{"compound": "Na23Tb3Mn10O36", "space_group": "P1", "method": "r2SCAN+U", "average volume per atom [A^3/atom]": 10.9}
{"compound": "zinc-doped CuAlS2 with a dopant concentration of 10^18.5 cm⁻³, grown at 600 °C with anion and copper shares of 0.7 and 1 respectively", "method": "r2SCAN", "base-10 logarithm of the equilibrium solubility in cm⁻³": 20.73, "chemical potential excess over saturation [eV]": -0.600}
{"compound": "CsInI3", "space_group": "Pm-3m, no. 221", "method": "r2SCAN+rVV10", "density [g cm⁻³]": 4.74, "energy relative to competing phases [meV atom⁻¹]": 21, "cohesive energy [eV per atom]": 2.64, "DOS(E_F) [per eV per atom]": 0.22}
{"compound": "BiSeI (bismuth selenoiodide)", "space_group": "Pmmn, no. 59", "method": "r2SCAN+rVV10 with independent particles and r2SCAN+rVV10's gap, at long wavelengths", "IPA birefringence Δn(0) in the static limit": 1.494, "long-wavelength refractive index (IPA)": 3.73}
{"compound": "reidite (zirconium silicate)", "space_group": "I4_1/a, no. 88", "method": "DFT (r2SCAN)", "density [g cm⁻³]": 5.15, "energy relative to competing phases [meV atom⁻¹]": 69, "cohesive energy [eV per atom]": 6.97, "experimental value": "density = 5.19 g/cm³ (scheelite type)"}
{"compound": "ThTe3 (thorium tritelluride)", "space_group": "P2_1/m, no. 11", "method": "hybrid DFT (HSE06)", "calculated electronic band gap [eV]": 1.00}
{"compound": "ordered Ge0.5Si0.5O2", "space_group": "Pc, no. 7", "method": "r2SCAN+U", "enthalpy of formation [eV per atom]": -2.47}
{"compound": "CdS (cadmium sulfide)", "space_group": "P6_3mc, no. 186", "system": "in the unit cell of CdSe", "method": "DFT-PBE", "calculated smallest valence-to-conduction band gap at the same k-point [eV]": 0.763, "experimental value": "unstrained CdS (P63mc): band gap = 2.58 eV (at 1.3 K)"}
{"compound": "ZnBe2N2", "space_group": "R-3m, no. 166", "method": "hybrid DFT (HSE06)", "net magnetic moment μ [μB/atom]": 0.00}
{"compound": "tetragonal BaO2", "space_group": "I4/mmm", "system": "-1.2% biaxial strain in the (001) plane", "method": "SevenNet-0 (machine-learned potential)", "lowest ω_opt(Γ) (< 0 if imaginary) [cm⁻¹]": 157.1}
{"compound": "FeNbO4 (iron(III) niobate)", "space_group": "I4_1md, no. 109", "method": "DFT (r2SCAN)", "maximal altermagnetic spin-splitting energy [eV]": 0.82, "average altermagnetic spin splitting [eV]": 0.154, "altermagnetic (AM) stabilisation energy ΔE = min(E_non-AM) − min(E_AM) [meV per magnetic atom]": 39.4}
{"compound": "Li2GeO3 (lithium metagermanate)", "space_group": "Cmc2_1, no. 36", "method": "hybrid DFT (HSE06)", "calculated E_g (direct) [eV]": 5.78, "calculated band gap with SOC [eV]": 5.71, "density [g cm⁻³]": 3.50, "energy relative to competing phases [meV atom⁻¹]": -37, "experimental value": "optical gap = 6.0 eV, density = 3.5 g/cm³ (single crystal, 293 K, ultrasonic velocity)"}
{"compound": "zinc-blende beryllium selenide", "space_group": "F-43m, no. 216", "method": "DFT (LDA)", "average volume per atom [A^3/atom]": 16.5}
{"compound": "LaCr2Si2C", "space_group": "P4/mmm, no. 123", "method": "DFT (r2SCAN)", "enthalpy of formation [eV per atom]": -0.42}
{"compound": "KAlSe2", "space_group": "I-42d, no. 122", "method": "r2SCAN+rVV10", "net magnetic moment μ [μB/atom]": 0.00}
{"compound": "Pt4Al5Si3", "space_group": "P-42m, no. 111", "method": "DFT-PBEsol", "enthalpy of formation [eV per atom]": -0.78}
{"compound": "Yb2GaGe2", "space_group": "P4/mbm", "method": "DFT (r2SCAN)", "enthalpy of formation [eV per atom]": -0.69}
{"compound": "NbOI2 (niobium oxide diiodide)", "space_group": "C2, no. 5", "method": "optB86b-vdW", "density [g cm⁻³]": 5.57}
{"compound": "BeCrO4 (beryllium chromate)", "space_group": "P3_121, no. 152", "system": "temperature: 300", "method": "Boltzmann equation in r2SCAN", "mean phonon thermal conductivity at 300 K calculated with the r2SCAN functional [W m-1 K-1]": 2.2, "κ_lat along the lowest-conductivity axis (T = 300 K, BTE, r²SCAN) [W m-1 K-1]": 1.88, "r2SCAN Boltzmann-transport lattice thermal conductivity anisotropy (highest/lowest direction) at 300 K": 1.53, "r2SCAN BTE mode-averaged phonon linewidth normalized by frequency at 300 K [%]": 4.4, "ratio of coherence conductivity κ_c to total lattice thermal conductivity κ_L at 300 K (BTE with the r2SCAN functional) [%]": 29}
{"compound": "AgCN", "space_group": "R3m", "method": "DFT (r2SCAN)", "density [g cm⁻³]": 4.07, "energy relative to competing phases [meV atom⁻¹]": 475, "cohesive energy [eV per atom]": 4.62, "experimental value": "density = 3950 kg/m³ (298 K)"}
{"compound": "LaSeCl", "space_group": "Pnma, no. 62", "method": "r2SCAN+rVV10", "density [g cm⁻³]": 5.59, "energy relative to competing phases [meV atom⁻¹]": -26, "cohesive energy [eV per atom]": 5.36}
{"compound": "MgS (magnesium sulfide)", "space_group": "P6_3mc, no. 186", "method": "DFT-PBEsol", "m_e* [m_0]": 0.25}
{"compound": "Li3AlGa2O6", "space_group": "C2/m", "method": "MACE-MPA-0 (machine-learned potential)", "v_t (polycrystal) [km/s]": 4.443, "Debye temperature from elastic constants [K]": 709.6}
{"compound": "KLiAu2S2", "space_group": "Amm2", "system": "-0.8% biaxial strain in the (001) plane", "method": "PET-MAD-S 1.6+D3(BJ) (machine-learned potential)", "remark": "without LO-TO splitting", "highest-frequency Γ mode without LO–TO splitting [cm⁻¹]": 339}
{"compound": "Cs4Te2Cl3", "space_group": "P4/mmm", "method": "r2SCAN+rVV10", "average volume per atom [A^3/atom]": 37.7}
{"compound": "α-lithium oxide", "method": "GW (G0W0 from PBE)", "calculated electronic band gap [eV]": 7.40, "experimental value": "optical gap = 6.6 eV (optical absorption)"}
{"compound": "CuGeP2", "space_group": "I-42d, no. 122", "method": "DFT (LDA)", "density of states within about 0.2 eV of the Fermi energy [states/eV per atom]": 0.467}
{"compound": "La2Te2S", "space_group": "P-3m1, no. 164", "method": "DFT-PBEsol", "lowest ω_opt(Γ) (< 0 if imaginary) [cm⁻¹]": 41.75}
{"compound": "In4B2P3As3", "space_group": "Cm", "method": "DFT (LDA)", "enthalpy of formation [eV per atom]": -0.02}
{"compound": "K2Sr2OI4", "space_group": "Ibam, no. 72", "method": "r2SCAN+rVV10", "enthalpy of formation [eV per atom]": -2.06}
{"compound": "Pb2WO4F2", "space_group": "Aea2, no. 41", "method": "DFT (r2SCAN)", "density [g cm⁻³]": 8.73, "energy relative to competing phases [meV atom⁻¹]": 12, "cohesive energy [eV per atom]": 5.20}
{"compound": "HfNiGe", "space_group": "F-43m, no. 216", "method": "DFT-PBEsol", "unit cell dimension a [angstrom]": 5.783, "density [g cm⁻³]": 10.64, "⟨d_NN⟩ [angstrom]": 2.504, "shortest Ni–neighbor distance in the first coordination shell [angstrom]": 2.504, "largest Ni–ligand distance in the first coordination shell [angstrom]": 2.504}